DFT results

crystal, symmetry, case, theory, result, lab value
MoSi2-type Hf2Cu, "I4/mmm, No. 139", -, PET-OMAD-S (machine-learned potential), bulk modulus 113 GPa, -
TiN, -, -, PET-OMAD-S (machine-learned potential), Poisson's ratio (Hill average) 0.254; longitudinal speed of sound in a polycrystal 9.546 km/s; transverse speed of sound in a polycrystal 5.481 km/s; elastic Debye temperature 862.5 K, "Poisson's ratio 0.19 (polycrystal, 298 K), longitudinal speed of sound 9.4 km/s (Brillouin scattering), transverse speed of sound 5.72 km/s (Brillouin scattering), Debye temperature 650 K"
merenskyite (PdTe2), -, (0001) in-plane biaxial strain of +1.6%, GGA-PBEsol, lowest optical phonon at the zone centre (negative if imaginary) 69.07 cm⁻¹; resistivity from phonons at 300 K (in the basal plane) 17.66 μΩ cm; resistivity from phonons at 300 K (along c) 22.21 μΩ cm; electron-phonon coupling constant λ 0.517; electrons' mean free path at 300 K 7.740 nm, "unstrained PdTe2 (CdI2 type, P-3m1): resistivity 60 μΩ cm (ceramic, 300 K, electrical resistivity); unstrained PdTe2 (P-3m1): electron–phonon coupling constant 0.572 (by McMillan's formula, McMillan equation); unstrained PdTe2 (hexagonal layered P-3m1): resistivity 24 μΩ cm (single crystal, in the basal plane, 300 K, four-probe electrical resistivity)"
hexagonal Mg2ZnBN3, "P63/mmc, No. 194", -, "r²SCAN+rVV10 with independent particles and HSE06's gap, at 589 nm", "birefringence at 589 nm, if that lies below the direct gap 0.147; refractive index at 589 nm, if that lies below the direct gap 2.26", -
monoclinic ordered Ta0.5Nb0.5Cl4, "C2, No. 5", -, r²SCAN+rVV10, volume 24.3 Å³ per atom, -
tetragonal ordered AlAs0.5Sb0.5, "P-4m2, No. 115", (001) in-plane biaxial strain of +0.75%, PBE+D3(BJ), mean electron mass 0.13 electron masses, -
Li5MgSnBi, R3m, -, GGA-PBE, density 4.14 g/cm³; energy above competing phases 9 meV/atom; cohesive energy 2.35 eV/atom; states at Fermi level 0.05 per eV per atom, -
zinc-blende GaP, F-43m, -, GGA-PBEsol, shear modulus (Hill average) 53.08 GPa; Young's modulus (Hill average) 131.8 GPa; elastic constant C11 134.5 GPa; elastic constant C12 60.09 GPa; elastic constant C44 67.34 GPa, "shear modulus 55.3 GPa (isotropic average of measured elastic constants), Young's modulus 140 GPa, C11 142 GPa (293 K), C12 62.03 GPa, C44 70.5 GPa (cubic, single crystal)"
orthorhombic BaPt, "Cmcm, No. 63", -, GGA-PBE, density 9.17 g/cm³; energy above competing phases 53 meV/atom; cohesive energy 4.46 eV/atom; states at Fermi level 0.13 per eV per atom, -
orthorhombic TaV2PN, "Cmcm, No. 63", -, r²SCAN, density 9.15 g/cm³; energy above competing phases 114 meV/atom; cohesive energy 6.07 eV/atom; states at Fermi level 0.64 per eV per atom, -
tetragonal KHCl2, "I4/mcm, No. 140", -, LDA, depth of absorption at 30.4 nm by TDDFT 90.4 nm; depth of absorption at 58.4 nm by TDDFT 12.4 nm; reflectance at 30.4 nm by TDDFT 0.48 %; reflectance at 58.4 nm by TDDFT 4.7 %; depth of absorption at 30.4 nm over that at 58.4 nm 7.3, -
Ti2CuAl, I4/mmm, -, PET-OMat-S (machine-learned potential), volume 15.2 Å³ per atom, -
monoclinic Sb2(AsO4)(PO4), "Pm, No. 6", -, r²SCAN, density-of-states mass of the electrons 1.62 mₑ; electron mass in the lightest direction 0.59 mₑ; electron mass in the heaviest direction 2.57 mₑ; electrons' distance to the next band at their edge 0.80 eV; density-of-states mass of the holes 1.22 mₑ; hole mass in the lightest direction 0.47 mₑ, -
C15 CaIr2, "Fd-3m, No. 227", -, GGA-PBE, theoretical band gap 0.00 eV, "band gap 0 eV (C15, a metal, no gap)"
Heusler Ni2MnAl, -, -, r²SCAN, largest atomic moment 3.63 μB; magnetisation 1.16 T; size of the spin polarisation at Fermi level 56 %; lead of parallel spins over the best other order 48 meV per magnetic atom, -
tetragonal In, "I4/mmm, No. 139", -, AM05, volume 26.0 Å³ per atom, volume 26.02 Å³/atom (diffraction)
θ-Al2O3, "C2/m, No. 12", -, SevenNet-l3i5+D3(BJ) (machine-learned potential), volume 9.5 Å³ per atom, volume 9.37 Å³/atom (diffraction)
orthorhombic Cu3VSe4, "Pmn21, No. 31", -, r²SCAN, theoretical band gap 0.72 eV, -
rhombohedral SrPb4S5, "R-3m, No. 166", -, HSE, theoretical least direct gap 1.26 eV, -
rhombohedral K4HgP2, "R-3m, No. 166", -, "r²SCAN+rVV10 with independent particles and r²SCAN+rVV10's gap, at long wavelengths", long-wave birefringence by independent particles 0.784; long-wave refractive index by independent particles 2.37, -
orthorhombic Sr2AlOsO6, "Cmmm, No. 65", -, r²SCAN, net moment 0.26 μB per atom, -
rhombohedral ordered Na0.5Li0.5LuTe2, "R-3m, No. 166", -, r²SCAN+rVV10, energy of formation -1.47 eV per atom, -
rhombohedral Mn2GeIrO6, "R3, No. 146", -, r²SCAN+U, density 7.25 g/cm³; states at Fermi level 0.281 per eV per atom, -
trigonal Li2SiTeO6, "P-31c, No. 163", -, r²SCAN+rVV10, shear modulus 60 GPa; Young's modulus 153 GPa, -